Simulation summary

compound; symmetry; system; theory; remark; result; measured
DyPdPb; P-62m, no. 189; -; DFT-r2SCAN; -; "heat capacity at constant volume (50 K) 42.6 J/(mol K); heat capacity at constant volume (100 K) 63.6 J/(mol K); heat capacity at constant volume (200 K) 71.7 J/(mol K); heat capacity at constant volume (298 K) 73.5 J/(mol K); heat capacity at constant volume (600 K) 74.4 J/(mol K); heat capacity at constant volume (1000 K) 74.7 J/(mol K)"; -
CrAs2; P63/mmc, no. 194; -; PBEsol+DMFT; -; Sommerfeld constant 1.758 mJ/(mol K²); -
Fe5Al6; Immm, no. 71; +1% biaxial strain in the (010) plane, other dimensions held; PBEsol+DMFT; -; Sommerfeld constant 122.0 mJ/(mol K²); -
Ba3RhAg; P21/m, no. 11; -; DFT-r2SCAN; -; "energy above the convex hull 38 meV atom⁻¹; E_coh per atom 3.09 eV per atom; N(EF) 0.44 per eV per atom; bare Sommerfeld coefficient 5.20 mJ/(mol K²); density 5.18 g/cc"; -
Ni4Cu3; I4/mmm, no. 139; -; PBEsol+DMFT; -; Sommerfeld constant 45.353 mJ/(mol K²); -
MnAl4; Im-3m, no. 229; double counting: fixed, bands: r2scan, kelvin: 600; r²SCAN+DMFT at 600 K with a fixed double counting; -; "magnetic-ion contribution to the states at the poorer edge of the DMFT gap (0 if there is no gap or a wide band sets it) 0.00 %; electronic heat capacity coefficient by DMFT 11.0 mJ/(mol K²)"; -
LaNiSnSi; Cmcm, no. 63; -; PBEsol+DMFT; -; Sommerfeld constant 4.228 mJ/(mol K²); -
TaMn3; R-3m, no. 166; -; DFT-r2SCAN; -; "energy above the convex hull 138 meV atom⁻¹; E_coh per atom 4.34 eV per atom; N(EF) 0.86 per eV per atom; bare Sommerfeld coefficient 8.08 mJ/(mol K²); density 10.3 g/cc; heat of formation with spin-orbit effects included 0.069 eV per atom"; -
VZrS3Te; P3m1; on the lattice of HfZrS3Te; PBEsol+DMFT; -; Sommerfeld constant 63.24 mJ/(mol K²); -
UBi; Pm-3m; -; r²SCAN+rVV10; -; "E_coh per atom 4.53 eV per atom; N(EF) 0.40 per eV per atom; bare Sommerfeld coefficient 1.86 mJ/(mol K²); density 13.25 g/cc; heat of formation with spin-orbit effects included -0.247 eV per atom"; "UBi (Fm-3m): formation enthalpy = -117.2 kJ/mol (298.15 K, National Bureau of Standards selected thermochemical value); UBi (tetragonal): density = 13.6 g/cm³"
TiRhCo4; F-43m, no. 216; -; PBEsol+DMFT; -; Sommerfeld constant 78.42 mJ/(mol K²); -
ScIrSn; P-62m, no. 189; -; DFT-r2SCAN; -; "energy above the convex hull 0.0 meV atom⁻¹; E_coh per atom 5.66 eV per atom; N(EF) 0.45 per eV per atom; bare Sommerfeld coefficient 3.15 mJ/(mol K²); density 10.47 g/cc; heat of formation with spin-orbit effects included -0.847 eV per atom"; -
MnRhPtGa; Pmmm, no. 47; -; DFT-r2SCAN; -; "energy above the convex hull 59 meV atom⁻¹; E_coh per atom 4.98 eV per atom; N(EF) 0.28 per eV per atom; bare Sommerfeld coefficient 2.68 mJ/(mol K²); density 12.32 g/cc; heat of formation with spin-orbit effects included -0.672 eV per atom"; -
ZrIrPdAl; F-43m, no. 216; -; DFT-r2SCAN; -; "energy above the convex hull 63 meV atom⁻¹; E_coh per atom 6.03 eV per atom; N(EF) 0.50 per eV per atom; bare Sommerfeld coefficient 4.72 mJ/(mol K²); density 10.69 g/cc; heat of formation with spin-orbit effects included -0.895 eV per atom"; -
Mg2Co3Si; P63/mmc, no. 194; -; DFT-r2SCAN; -; "energy above the convex hull 0.0 meV atom⁻¹; E_coh per atom 3.91 eV per atom; N(EF) 0.62 per eV per atom; bare Sommerfeld coefficient 8.76 mJ/(mol K²); density 5.31 g/cc"; -
LaTe; Fm-3m, no. 225; element: La, at: L; a learned potential, harmonic, at constant volume, without any electrons' part, on a structure that the potential relaxed and DFT didn't; -; harmonic heat capacity at 298 K by a learned potential 48.8 J/(mol K); -
amorphous Al45Sr33Hf22 oxide; -; -; r²SCAN+rVV10; a learned potential made the glass; "S_vib at T = 300 K 2.38 k_B per atom; zero-point energy (ZPE) 72.5 meV atom⁻¹"; -
L21 Co2HfSn; -; -; DFT-r2SCAN; -; "energy above the convex hull 0.0 meV atom⁻¹; E_coh per atom 5.16 eV per atom; N(EF) 0.18 per eV per atom; bare Sommerfeld coefficient 1.72 mJ/(mol K²); density 11.45 g/cc; heat of formation with spin-orbit effects included -0.390 eV per atom"; density = 11.56 g/cm³ (AlCu2Mn type, X-ray density)
ordered Cd0.5Zn0.5Te; R3m, no. 160; -; r²SCAN+rVV10; -; "heat capacity at constant volume (50 K) 23.8 J/(mol K); heat capacity at constant volume (100 K) 39.2 J/(mol K); heat capacity at constant volume (200 K) 46.8 J/(mol K); heat capacity at constant volume (298 K) 48.4 J/(mol K); heat capacity at constant volume (600 K) 49.6 J/(mol K); heat capacity at constant volume (1000 K) 49.8 J/(mol K)"; -
PtWCl6; C2/m, no. 12; -; PET-MAD, harmonic, at constant volume, on a structure that the potential relaxed and DFT didn't; -; harmonic heat capacity at 298 K by a learned potential 182.4 J/(mol K); -
RuVO5; P2/c, no. 13; -; a learned potential, harmonic, at constant volume, without any electrons' part, on a structure that the potential relaxed and DFT didn't; -; harmonic heat capacity at 298 K by a learned potential 124.6 J/(mol K); -
Y3Sc7Rh4; C2/m; -; DFT-r2SCAN; -; "energy above the convex hull 83 meV atom⁻¹; E_coh per atom 5.00 eV per atom; N(EF) 0.78 per eV per atom; bare Sommerfeld coefficient 25.8 mJ/(mol K²); density 5.28 g/cc"; -
Nb4InC2P; P-6m2, no. 187; -; DFT-r2SCAN; -; "energy above the convex hull 8 meV atom⁻¹; E_coh per atom 6.56 eV per atom; N(EF) 0.46 per eV per atom; bare Sommerfeld coefficient 8.64 mJ/(mol K²); density 7.60 g/cc"; -
Sn2Mo15S19; P63/m, no. 176; -; DFT-r2SCAN; -; "energy above the convex hull 46 meV atom⁻¹; E_coh per atom 4.81 eV per atom; N(EF) 0.43 per eV per atom; bare Sommerfeld coefficient 36.4 mJ/(mol K²); density 5.30 g/cc; heat of formation with spin-orbit effects included -0.725 eV per atom"; -